Q: What does r2SCAN give for Ni2AlSi (space group Fm-3m) (on the lattice of Ru2AlSi)?
A: The lowest Γ-point phonon frequency excluding acoustic modes (imaginary reported as negative) is 84.82 cm-1.

Task: estimate the r²SCAN+rVV10 result for CaNpCl6 (space group No. 12).
Answer: hole eff. mass (4° from [101]) 40 m_e and mh* along b 46 m_e

Task: estimate the r2SCAN result for indium orthotantalate (space group No. 30) (remark: signs depend on the cell's orientation).
Answer: piezoelectric charge constant (d15) 7.6 pC/N, piezoelectric charge constant (d24) 27.1 pC/N, piezoelectric charge constant (d31) -2.0 pC/N, piezoelectric charge constant (d32) -0.7 pC/N and piezoelectric charge constant (d33) 6.4 pC/N

Task: estimate the rVV10 result for PtPdS4 (space group No. 14) (constrained to the PtPdSe4 lattice).
Answer: lowest Γ-point phonon frequency excluding acoustic modes (imaginary reported as negative) 16.68 cm-1

Task: estimate the r²SCAN+rVV10 result for LuSBr (space group No. 59) (evaluated at temperature T = 600 K).
Answer: lattice thermal conductivity 2.0 W m⁻¹ K⁻¹, isotopically pure lattice thermal conductivity 2.0 W m⁻¹ K⁻¹, phonon thermal conductivity κph in grains of size 100 nm 1.6 W m⁻¹ K⁻¹, lattice thermal diffusivity αL 1.3 mm²/s, volumetric specific heat at constant volume 1.48 MJ/(m³ K) and anharmonic linewidth/frequency (heat-capacity-weighted, %) 3.4

Q: What does PBEsol give for the (010) facet of Ni2Zr3Ge4 (space group No. 12) (film thickness 6.0 Å)?
A: The surface energy γ is 1.76 J m-2.

Task: estimate the r²SCAN+rVV10 with HSE06 band edges result for a NbSi2(0001)/K3Sb(10-10) stack (remark: this method failed a lab check: a barrier's change between two metals on one substrate).
Answer: n-SBH -0.09 eV and p-SBH 0.96 eV

Q: What does HSE06 + SOC give for hole transport in IrAl3 (space group No. 194)?
A: The Seebeck coefficient at 900 K and a carrier concentration of 1e+18 cm⁻³ is -8 uV/K, the Seebeck coefficient at 900 K and a carrier concentration of 1e+19 cm⁻³ is -8 uV/K, the Seebeck coefficient at 900 K and a carrier concentration of 1e+20 cm⁻³ is -8 uV/K and the Seebeck coefficient at 900 K and a carrier concentration of 1e+21 cm⁻³ is -7 uV/K.

Q: What does r²SCAN + SOC give for AuTeI (space group No. 14) (remark: The undoped crystal's own electrons and holes change the coefficient by 10 μV/K or more up to 10¹⁸ per cm³ at 600 K and up to 10¹⁹ at 900 K, and the second set's often at heavier doping and lower temperature too. Those values hang on the gap, and on giving electrons and holes the same relaxation time. r2SCAN usually makes a gap too narrow. HSE06 gives these bands a gap of 1.15 eV)?
A: The intrinsic Seebeck coefficient along the direction of highest electrical conductivity at 600 K is 30 uV/K, the intrinsic Seebeck coefficient along the direction of highest electrical conductivity at 900 K is 8 uV/K, the S (undoped, second-best conducting axis, 600 K) is -468 uV/K, the S (undoped, second-best conducting axis, 900 K) is -336 uV/K, the undoped Seebeck coefficient along the third-best conducting direction at 600 K is 76 uV/K and the undoped Seebeck coefficient along the third-best conducting direction at 900 K is 108 uV/K.

Task: estimate the r2SCAN result for Hf2MoIr (space group No. 225).
Answer: density of states at the Fermi level with spin-orbit coupling 0.95 per eV per atom

Task: estimate the r2SCAN result for KAg2ZnF5 (space group No. 71).
Answer: m*_DOS (electrons) 0.51 m_e, NC (300 K) 9e+18 cm⁻³, energy difference between the first and second conduction bands 4.35 eV, effective mass of a hole (m*h) 4.6 m_e, density of states effective mass of holes 9.1 m_e and valence band effective density of states Nv at 300 K 6.9e+20 cm⁻³

Task: estimate the r²SCAN+rVV10 result for RbTcO2F4 (space group No. 113).
Answer: electron occupation of the 2p subshell per fluorine atom 5.6 and fluorine 2p band centre (filled states only, valence band top at zero) -1.85 eV

Q: What does HSE06 give for Rb2PbP2O7 (space group C2/c)?
A: The calculated Eg is 5.77 eV.

Q: What does optPBE-vdW give for C4H4GaI3N2 (space group No. 2) (remark: doubtful)?
A: The hole eff. mass (directional harmonic avg.) is 2.245 m_e.

Q: What does PBEsol give for Rh2ZnNiBi8 (space group No. 139)?
A: The electronic DOS in a window of about ±0.4 eV centered on the Fermi energy is 0.384 states/eV per atom, the modulus of rigidity (Hill average) is 23.19 GPa, the E_VRH is 63.57 GPa, the single-crystal elastic constant C11 is 142.6 GPa, the single-crystal elastic constant C12 is 55.82 GPa and the single-crystal elastic constant C13 is 50.35 GPa.

Task: estimate the r2SCAN result for Rb2BaNb2O7 (space group No. 12).
Answer: electron occupation of the 2p subshell per oxygen atom 5.0 and oxygen 2p band centre (filled states only, valence band top at zero) -2.01 eV

Q: What does r2SCAN give for Zn2Sn2AsP3 (space group C2)?
A: The C46 is 0.0 GPa.

Task: estimate the HSE06 result for the (100) facet of Zr3Fe (space group No. 63) (film thickness 8.1 Å).
Answer: calculated Eg 0.00 eV

Q: What does GFN1-xTB (tight binding) give for In2Ga3AlP6 (space group Pmm2)?
A: The lowest Γ-point phonon frequency excluding acoustic modes (imaginary reported as negative) is 51.75 cm-1.

Q: What does revPBE+D3 give for BST 50/50 (space group No. 225)?
A: The calculated Eg is 1.88 eV.
When Ba0.5Sr0.5TiO3 (alloy, Pm-3m) is measured, the optical gap is 3.96 eV (film).

Q: What does r²SCAN+rVV10 and r²SCAN give for CaMgP2Se6 (space group No. 146)?
A: The centre wavenumber of the strongest Raman band is 216 cm-1, the area percentage of the strongest Raman peak is 42, the scattering efficiency of the strongest Raman line is 2900 ×10⁻⁹ per cm per sr, the Raman efficiency summed over all modes is 6900 ×10⁻⁹ per cm per sr and the mean ε∞ is 5.72.

Q: What does r2SCAN give for Zr5Ge3 (space group No. 193)?
A: The average linear thermal expansion coefficient at 300 K is 7.8 ppm/K, the mean αL (300–1000 K) is 8.2 ppm/K, the mean linear CTE at 300 K (full QHA) is 8.1 ppm/K, the electronic contribution to the thermal expansion coefficient is 0.1 ppm/K, the mode-averaged Grüneisen parameter ⟨γ⟩ at T = 300 K is 1.49 and the thermal pressure slope αV·KT at 300 K is 3.0 MPa/K.

Q: What does r²SCAN+U give for Bi2MnF8 (space group No. 12)?
A: The C46 is 8.4 GPa.

Task: estimate the HSE06 result for PbIn2I8 (space group No. 12).
Answer: calculated Eg 2.58 eV

Task: estimate the MACE-MPA-0 (machine-learned potential) result for the point defect Nb(Ti) in MgTiPd (space group No. 129) (1 out of 8) (remark: doubtful: it relaxed to a cell whose proportions differ from the given one's by over 8%).
Answer: substitution energy 0.50 eV

Task: estimate the HSE06 result for CaVF4 (space group No. 109).
Answer: unit cell dimension a 7.088 Å and unit-cell parameter c 6.792 Å

Q: What does r2SCAN give for La2Pd6Ga (space group No. 166)?
A: The EFG Vzz (La) is -1.05 ×10²¹ V/m², the La-site field-gradient asymmetry parameter is 0.00, the La quadrupolar coupling constant CQ (absolute value) is 5.25 MHz, the highest La NQR frequency is 1.12 MHz, the EFG Vzz (Pd) is -10.6 ×10²¹ V/m² and the Pd-site field-gradient asymmetry parameter is 0.87.

Q: What does r²SCANh give for bismuth orthoniobate (space group No. 9)?
A: The heat of formation is -2.27 eV atom⁻¹.

Task: estimate the AM05 result for kagome Fe3Sn2.
Answer: Fe spin moment 2.05 μB
In the lab, it shows an ordered moment of 2.1 μB (single crystal, for Fe, 5 K, saturation magnetization per Fe).

Q: What does r2SCAN give for SrSn2 (space group No. 164)?
A: The plasma energy is 1.33 eV, the Fermi-surface rms average of vF is 5.06 ×10⁵ m/s, the ρ0 × λ is 154 ×10⁻¹⁶ Ω m², the smallest intraband plasma frequency is 1.01 eV, the maximum Drude plasma frequency is 1.47 eV and the figure of merit ρλ along the optimal transport axis is 131 ×10⁻¹⁶ Ω m².

Task: estimate the r²SCAN+U result for K3Pu(BO3)2 (space group No. 12).
Answer: magnetization M 0.42 μ_B/atom

Q: What does r²SCAN+rVV10 give for GaAl2Te3 (space group No. 12)?
A: The exfoliation energy is 13.5 meV/Å^2, the E_exf is 54 meV/atom, the single-layer ionisation potential is 5.30 eV and the depth of the monolayer conduction band minimum below the vacuum level is 3.42 eV.